First-principles data

At the DFT (r2SCAN) level, titanium(IV) oxide in Fd-3m shows an average volume per atom of 24.2 Å³/atom. When TiO2 (P42/mnm) is measured, the volume is 10.38 Å³/atom (diffraction). According to an optimally tuned hybrid with spin-orbit coupling, TlBaPO4 in Pnma has a theoretical band gap E_g of 6.05 eV. At the DFT-PBEsol level, wurtzite zinc monosulfide (-2% uniaxial strain along [0001]) shows an electron effective mass m* of 0.18 m_0. Experimentally, unstrained ZnS (P63mc) has an electron mass of 0.28 m_e (experimental value quoted from Madelung's 1992 compilation). At the DFT-PBEsol level, NaAlGa in P4/nmm shows a ρ × λ parallel to the c axis of 26.79 10⁻¹⁶ Ω m². According to DFT-PBE, Li4AgI5 in I-4 has a theoretical E_g^dir of 3.43 eV. At the DFT (r2SCAN) level, La5I in P-3m1 shows a density of 5.98 g/cm³ and an E_coh of 3.87 eV/atom. According to G0W0@r²SCAN, CdNi2O3 in P-3m1 (start: r²SCAN) has a G0W0 quasiparticle band gap (r2SCAN starting point) of 1.39 eV, a minimum spin-conserving direct band gap (r2SCAN+G0W0) of 1.43 eV, a CBM spin splitting (G0W0, r²SCAN starting point) of 0.00 eV and a VBM spin splitting from G0W0 with an r2SCAN starting point of 0.00 eV. At the DFT (LDA) level, VCr4Ge3 in I4/mcm shows a magnetization M of 0.00 Bohr magnetons per atom. According to MACE-MPA-0 (machine-learned potential), Mo2Ir2NiSi4 in P3m1 (remark: without LO-TO splitting) has a highest Γ-point phonon frequency of 331 cm⁻¹. According to DFT-PBE, ScAl(BO3)2 in R-3 has a magnetization M of 0.00 Bohr magnetons per atom. According to r²SCAN+rVV10, NaCaP in Pnma has a density of 2.14 g/cm³ and an E_coh of 3.25 eV/atom. According to DFT (r2SCAN), CaCd2As2 in P-3m1 has a theoretical E_g^dir of 0.74 eV. According to DFT (r2SCAN), ZrCrB4 in Cmmm has a density of 5.70 g/cm³, an E_coh of 6.38 eV/atom and a DOS at E_F of 0.218 per eV per atom. At the DFT-PBEsol level, tetragonal CsO2 in I4/mmm (+2% biaxial strain in the (110) plane) shows an average volume per atom of 23.0 Å³/atom. As measured, unstrained CsO2 (I4/mmm) has a volume of 24.55 Å³/atom (diffraction). At the r²SCAN+rVV10 level, 3R-YCuO2 shows a magnetization M of 0.00 Bohr magnetons per atom. According to DFT-PBEsol, Sr3Ga3Si2GeH3 in R3 has a transverse sound velocity v_t of the polycrystalline aggregate of 3.111 km s⁻¹ and a θ_D from the mean sound velocity of 387.5 K. According to DFT (r2SCAN), Na2CaHg in P4mm has a density of 3.72 g/cm³, an E_hull (compound itself excluded from the hull) of 32 meV atom⁻¹, an E_coh of 1.44 eV/atom and a DOS at E_F of 0.52 per eV per atom. At the PBE+D3(BJ) level, β-PbO in Pbcm shows a harmonic mean of the directional hole effective masses of 2.219 m_0. At the DFT (r2SCAN) level, K2Dy3O(BO3)3 in Cm (remark: without LO-TO splitting) shows a highest Γ-point phonon frequency of 1383 cm⁻¹. At the hybrid DFT (HSE06) level, RbH in Pm-3m shows a theoretical E_g^dir of 4.34 eV. Experiment gives RbH (Fm-3m) a band gap of 4.91 eV (powder, optical transmission). According to DFT (r2SCAN), Mg3PbS4 in Pm-3m has a DOS within ~0.4 eV of E_F of 0.019 states/eV per atom and a mixing energy relative to PbS and MgS in the Fm-3m structure of 175.7 meV atom⁻¹. At the a learned potential, on a structure that the potential relaxed and DFT didn't level, Mg2IrH3 in P4/mmm shows a MLIP-relaxed volume (no DFT relaxation) of 11.02 Å³/atom, an E_f (MLIP energy and geometry, not DFT-relaxed) of -0.347 eV/atom and a ΔE_MLIP vs. competing phases (MLIP-relaxed, not DFT-relaxed) of 29 meV atom⁻¹. At the DFT (r2SCAN) level, ScAlB4 in P6/mmm shows a density of 3.48 g/cm³, an E_hull (compound itself excluded from the hull) of 55 meV atom⁻¹, an E_coh of 5.88 eV/atom and a DOS at E_F of 0.18 per eV per atom. At the hybrid DFT (HSE06) level, Al3NP2 in P3m1 shows a theoretical band gap E_g of 0.84 eV. According to DFT-PBE, a neutral vacancy on the P sublattice in filled skutterudite LaFe4P12 (34-atom cell) has a DOS within ~0.4 eV of E_F of 0.251 states/eV per atom. At the PBEsol, harmonic level, Ho3MgC in Pm-3m (at: R) shows a lowest Γ-point optical phonon frequency (PBEsol, negative if imaginary) of 75 cm⁻¹, a highest zone-centre vibrational frequency in PBEsol neglecting LO–TO splitting of 234 cm⁻¹, a PBEsol frequency of the softest cell-doubling mode (negative values denote imaginary modes) of 25 cm⁻¹, a largest imaginary phonon frequency from PBEsol (shown as negative, 0 if none) of 0 cm⁻¹, an ω_max (PBEsol phonons) of 432 cm⁻¹ and a PBEsol mean phonon frequency ⟨ω⟩ of 161 cm⁻¹. At the r²SCAN+D3(BJ) level, a sheet of InSbSe3 in C2/m (2 layers) shows an energy of cleavage of 0.33 J/m^2. According to DFT-PBE, B1 potassium iodide has an average volume per atom of 46.3 Å³/atom. In experiments on it, the volume is 44.09 Å³/atom (diffraction). At the DFT-PBEsol level, LuPd2Au in P4/mmm shows an average volume per atom of 16.8 Å³/atom. At the DFT-PBEsol level, ScAlN2 in R-3m (+1.6% biaxial strain in the (0001) plane, other dimensions held) shows an electron effective mass m* of 0.36 m_0. At the DFT (r2SCAN) level, ScCoSi in Pnma shows an average volume per atom of 14.5 Å³/atom. At the DFT-PBEsol level, cotunnite-type barium dibromide shows an average volume per atom of 32.9 Å³/atom. When it is measured, the volume is 33.90 Å³/atom (diffraction).